First-principles data

monoclinic Fe2O2(TeO3) in P2_1/c by r²SCAN+U -> m*h,b 3.2 m_0, hole effective mass at 5° from the c axis 9.6 m_0, effective mass of holes at 5° to the bc-plane normal 30 m_0
monoclinic K2PbBi2O6 in C2/m by r2SCAN -> effective mass of electrons 0.62 m_0
V2RhGa in P4/mmm by PBEsol (remark: doubtful) -> mean carrier speed at the Fermi energy 3.079 10⁵ m/s
tetragonal Sr2Rh3ZnSb4 in P-4m2 by r2SCAN -> ε″ (interband, 0.5 eV) 55, ε″ (interband, 0.75 eV) 34, ε″ (interband, 1 eV) 24, ε″ (interband, 1.25 eV) 20, ε″ (interband, 1.5 eV) 14, ε″ (interband, 2 eV) 8.8
orthorhombic Na3GaP2 in Ibam by r2SCAN -> enthalpy of formation -0.5 eV atom⁻¹
orthorhombic USnS3 in Pnma by r²SCAN+rVV10 -> energy above the ground-state hull 67 meV atom⁻¹, E_coh 4.96 eV atom⁻¹, density 5.52 g/cm3, formation energy with SOC -1.222 eV atom⁻¹
monoclinic ScVO4 in P2/c, -0.8% uniaxial strain along [010] by HSE06 -> calculated E_gap 3.4 eV; vs lab value: unstrained ScVO4 (I41/amd): optical gap = 3.49 eV (77 K, lowest band of the luminescence excitation spectrum)
monoclinic Cs2UO2Br4 in P2_1/c, at 300 K by r²SCAN+rVV10 -> phonon thermal conductivity along b 0.28 W/m-K, κL,c 0.31 W/m-K
(010)-oriented orthorhombic ZrSe5 surface in Cmcm, terminated by 2 Se, with ZrSe beneath by r²SCAN+rVV10 -> outward shift δz of outer Se atoms with respect to mid-slab 0.01 Å
bixbyite In2O3, (W_In + Zr_In) complex by HSE06 -> magnetic moment (q = +4) 0 Bohr magnetons, magnetic moment (q = +3) 1 Bohr magnetons
triclinic C16H14N2O10 in P-1 by r²SCAN+rVV10 -> hole mass 3° off [1−10] 14 m_0
rhombohedral AgBi(SO4)2 in R-3, CB electrons by HSE06 + spin-orbit coupling -> maximum S²σ/τ at room temperature 3.7 ×10¹⁰ W/(m K² s), maximum S²σ/τ at 600 K 4.9 ×10¹⁰ W/(m K² s), maximum S²σ/τ at 900 K 4.3 ×10¹⁰ W/(m K² s)
Sc3HfZr2 in Pmmn by r2SCAN -> ħω_p 2.88 eV, Fermi velocity vF (rms) 2.47 ×10⁵ m/s, interconnect figure of merit ρλ 15.9 ×10⁻¹⁶ Ω m², smallest intraband plasma frequency 2.42 eV, maximum plasma frequency 3.38 eV, ρλ product along the best axis 12.0 ×10⁻¹⁶ Ω m²
monoclinic RbBiP2S6 in P2_1 by r²SCAN+rVV10 -> electron DOS effective mass 7.5 m_0, effective DOS Nc (T = 300 K) 5.2e+20 cm^-3, energy distance from the lowest conduction band to the next 0.02 eV, valence-band hole effective mass 2.7 m_0, density-of-states mass md* for holes 3.2 m_0, valence-band effective DOS at room temperature 1.4e+20 cm^-3
trigonal ordered ZnGa1.75Al0.25 in P-3m1 by r2SCAN -> resistivity × MFP, worst axis 14.6 ×10⁻¹⁶ Ω m²
orthorhombic Rb2SnP2 in Ibam by r²SCAN+rVV10 shifted to the HSE06 gap -> calculated E_onset − Eg 0.35 eV, photon energy hν at the 10 per micron onset of direct absorption 2.71 eV, direct-transition absorption coefficient α(589 nm) 0.00 per μm, ideal solar cell efficiency for a 0.5 μm thick absorber with direct absorption only 11.6 %
monoclinic RaUBr6 in Cc by r²SCAN+rVV10 -> avg. Bader vol. (Ra) 33.0 Å³, avg. Bader vol. (U) 20.1 Å³, avg. Bader vol. (Br) 40.1 Å³
Eu4Mg3H14 in P-62m by r2SCAN -> avg. Bader vol. (Eu) 19.6 Å³, avg. Bader vol. (Mg) 5.8 Å³, avg. Bader vol. (H) 10.9 Å³
orthorhombic ZrNbO4F in P222_1, CB electrons by HSE06 + spin-orbit coupling -> thermopower at 600 K for a doping level of 1e+18 cm⁻³ -746 uV/K, thermopower at 600 K for a doping level of 1e+19 cm⁻³ -547 uV/K, thermopower at 600 K for a doping level of 1e+20 cm⁻³ -350 uV/K, thermopower at 600 K for a doping level of 1e+21 cm⁻³ -164 uV/K
triclinic Pd13Ge2 in P-1 by r2SCAN -> D(EF) 0.65 per eV per atom
tetragonal HfAuMn in I4mm, on the lattice of HfPdMn by PET-OMat-S (machine-learned potential) -> GH 34.03 GPa, Young's modulus (Voigt–Reuss–Hill average) 88.70 GPa, isotropic Poisson ratio (VRH) 0.303
rhombohedral BaSn2I6 in R-3m by rVV10 -> mean atomic volume 44 Å³/atom
rhombohedral La7OsCl12 in R-3 by r²SCAN+rVV10 -> 3p orbital population per Cl atom (occupied states) 5.4, DOS-weighted average of E − E_VBM over occupied Cl 3p states -5.79 eV
monoclinic Na2PaPuS4 in P2/m by r2SCAN -> avg. Bader vol. (Na) 9.4 Å³, avg. Bader vol. (Pa) 20.9 Å³, avg. Bader vol. (Pu) 21.1 Å³, avg. Bader vol. (S) 31.8 Å³
monoclinic PbAtBr2 in C2/m by r²SCAN+rVV10 -> electron effective mass in a direction tilted 11 degrees from the perpendicular to the ab plane 1.1 m_0, electron effective mass along b 8.7 m_0, electron m* at 11° relative to the a axis 9.1 m_0
tetragonal Sc5Zn2Sb in I4/mcm by r2SCAN -> absorption cross section per particle volume (C_abs/V) for a small sphere immersed in water, 400 to 700 nm 22 μm²/μm³, absorption cross section per particle volume (C_abs/V) for a small sphere immersed in water, 700 to 1350 nm 6.5 μm²/μm³
monoclinic HgZn2Te3 in Cc, F_Te defect, site 4a at 0.14 0.09 0.39 by r²SCAN+rVV10 with HSE06 band edges -> transition level (+/-) above Ev 0.67 eV, transition level (+/-) below Ec 0.77 eV
triclinic C10H8O3 in P-1 by r²SCAN+rVV10 -> splitting of the top two valence bands 0.06 eV
NaClF6 in C2/m by r2SCAN -> splitting of the top two valence bands 1.38 eV
tetragonal LiInO2 in I4_1/amd by r2SCAN -> gravimetric heat capacity at constant volume (298 K) 0.528 J g⁻¹ K⁻¹
cubic Ca3PBr3 in Pm-3m by LDA -> bulk modulus 48 GPa
(001)-oriented monoclinic DyClF2 surface in P2_1/m by HSE06, as a correction to r²SCAN+rVV10 (remark: 4f levels left out) -> surface ionization potential from the HSE06 hybrid functional 9.22 eV, HSE06 electron affinity of the most stable surface 2.38 eV